According to r2SCAN meta-GGA, orthorhombic Zn5Fe3 (No. 65) has a 44 component of the elastic stiffness tensor in Voigt notation of 79.5 GPa, a 55 component of the elastic stiffness tensor in Voigt notation of 109 GPa and a 66 component of the elastic stiffness tensor in Voigt notation of 76.8 GPa.
According to r2SCAN+SOC, p-type carriers in cubic Sr2NF (No. 227) (remark: The holes are so heavy that they may hop rather than move in bands, which the calculation assumes) has an absolute Seebeck coefficient S(T = 300 K) at doping level N = 1e+18 cm⁻³ of 807 μV K⁻¹, an absolute Seebeck coefficient S(T = 300 K) at doping level N = 1e+19 cm⁻³ of 609 μV K⁻¹, an absolute Seebeck coefficient S(T = 300 K) at doping level N = 1e+20 cm⁻³ of 411 μV K⁻¹ and an absolute Seebeck coefficient S(T = 300 K) at doping level N = 1e+21 cm⁻³ of 215 μV K⁻¹.
At the r2SCAN meta-GGA level, monoclinic Ni2Ti3Hf2 (No. 12) shows a density of states at the Fermi energy including spin-orbit interaction of 0.66 per eV per atom and a binding energy per atom relative to free atoms (SOC included) of 5.23 eV/atom.
According to r2SCAN meta-GGA, MoZnAl2 (I-4m2) has a bulk modulus K of 152 GPa.
According to r2SCAN+SOC, orthorhombic Na2HBO2 (No. 63) has a spin-splitting energy ΔE (VB) of 0.00 meV, a spin-splitting parameter α of the valence band of 0.00 eV Å, a spin splitting ΔCB of 0.00 meV and a SOC-induced spin-splitting parameter α (conduction band) of 0.00 eV Å.
At the r2SCAN+rVV10 level, the (11-20) facet of rhombohedral PbFrAt3 (No. 167) shows a surface formation energy of 0.2 J/m².
According to PET-MAD-S 1.6 (machine-learned potential), orthorhombic GaInAl2AsSb3 (No. 38) has a Hill shear modulus of 26.11 GPa, a Young's modulus E in the Hill approximation of 66.68 GPa, a Poisson's ratio (Hill) of 0.277, a hardness (Vickers, empirical estimate) of 3.942 GPa, a polycrystalline P-wave velocity of 4.177 km s⁻¹ and a transverse elastic wave velocity in the polycrystal of 2.320 km s⁻¹.
According to r2SCAN meta-GGA, NaLiHfO3 (C2/c) has an energy above the hull (EAH) of 22 meV atom⁻¹, an energy of cohesion of 5.83 eV/atom, a mass per unit volume of 6.36 g/cc and a ΔHf (incl. SOC) of -2.904 eV/atom.
According to r2SCAN meta-GGA, Ru2MoAl (P4/mmm) has a wavelength of the reflectance dip of 440 nm and a R at the reflectance dip of 55 %.
At the rev-vdW-DF2 level, WO2 (Fm-3m) shows a mean atomic volume of 10 Å³/atom. Experiment gives WO2 (P21/c) a volume of 11.09 Å³/atom (diffraction).
According to DFT-LDA, Hg2Al (P21/m) has a mean atomic volume of 21 Å³/atom.
At the HSE06 hybrid DFT level, tetragonal ZnCdSi2As4 (No. 82) shows a computed direct gap Eg^dir of 1.66 eV, a mass per unit volume of 4.86 g/cc and an energy above the convex hull of competing phases of 10 meV atom⁻¹.
According to r2SCAN meta-GGA, orthorhombic CuPdYLa (No. 38) has a reflectance at a wavelength of 450 nm of 40 %, a reflectance at a wavelength of 550 nm of 50 %, a reflectance at a wavelength of 633 nm of 51 % and a reflectance at a wavelength of 650 nm of 51 %.
At the HSE06 hybrid DFT level, monoclinic TiZr2Se6 (No. 12) shows a computed direct gap Eg^dir of 0.77 eV, a computed energy gap including spin-orbit interaction of 0.47 eV and a computed direct gap Eg,dir with spin-orbit coupling included of 0.60 eV.
At the r2SCAN meta-GGA level, BaPt2InGa (P4/nmm) shows an unscreened intraband plasma energy of 4.77 eV, a minimum principal-axis bare plasma energy ħω_p,min of 3.41 eV, a position of the lowest plasmon resonance of 11.63 eV, a plasmonic FOM (−Re ε/Im ε) at 633 nm of 0.63, an absorptance averaged over the solar spectrum in the opaque limit of 37 % and a light transmittance τv of a 10 nm layer of 36 %.
According to DFT (PBEsol), cubic GaMoTi2 (No. 225) has an electronic DOS in a window of about ±0.2 eV centered on the Fermi energy of 0.641 states/eV per atom, a Fermi-surface average of vF of 3.522 10⁵ m/s, a Hill shear modulus of 57.60 GPa, a Young's modulus E in the Hill approximation of 154.8 GPa, an elastic stiffness coefficient c11 of 214.0 GPa and an elastic stiffness coefficient c12 of 140.9 GPa.
At the r2SCAN with HSE06's shift level, amorphous Ti36Si34Nb30 oxide (remark: a learned potential made the glass) shows a computed optical band gap Eg from the Tauc plot of 4.368 eV and a refractive index n at λ = 633 nm of 1.965.
According to r2SCAN meta-GGA, orthorhombic Ga2GeO4 (No. 40) has an effective electron mass in the a direction of 1.1 m₀, an effective electron mass in the c direction of 1.5 m₀ and a conduction-band effective mass along b of 1.6 m₀.
At the DFT (PBEsol) level, Ti2WC2Si (P-6m2) shows a lowest Γ-point phonon frequency excluding acoustic modes (imaginary reported as negative) of 70.68 cm⁻¹, a basal-plane resistivity due to electron-phonon scattering at 300 K of 38.08 μΩ-cm, a c-axis resistivity due to electron-phonon scattering at 300 K of 60.37 μΩ-cm, an electron-phonon coupling constant λ of 0.830 and an average distance an electron travels between collisions at 300 K of 4.146 nm.
According to r2SCAN meta-GGA, orthorhombic InZn3Hf4 (No. 47) has a real part of the relative permittivity at 633 nm of -0.15 and an imaginary part of the dielectric constant at a wavelength of 633 nm of 16.
At the HSE06 hybrid DFT level, the (100) facet of orthorhombic PbC2O4·2H2O (No. 62) (outermost layer 2 O, subsurface PbH2, from the bulk band edges) shows an E_vac − E_CBM of 2.4 eV.
At the r2SCAN+U+rVV10 shifted to the HSE06 gap level, CuFeI2Cl2 (C2) shows a refractive index at 589 nm in a direction 24° from the a axis of 2.74, a principal refractive index at 589 nm (39° from b) of 3.09 and a refractive index at 589 nm at 44° to the c axis of 3.45.
At the r2SCAN+SOC level, orthorhombic NpNaO4 (No. 65) shows a spin-splitting energy ΔE (VB) of 0.00 meV, a spin-splitting parameter α of the valence band of 0.00 eV Å, a spin splitting ΔCB of 0.00 meV and a SOC-induced spin-splitting parameter α (conduction band) of 0.00 eV Å.
At the r2SCAN+rVV10 with HSE06 band edges level, Zr on Cd's site in wurtzite CdSe (P63mc) (remark: further charges may be stable) shows a charge-state transition level (+2/+1) referenced to the VBM of 1.46 eV and a charge-state transition level (+2/+1) under the CBM of 0.12 eV.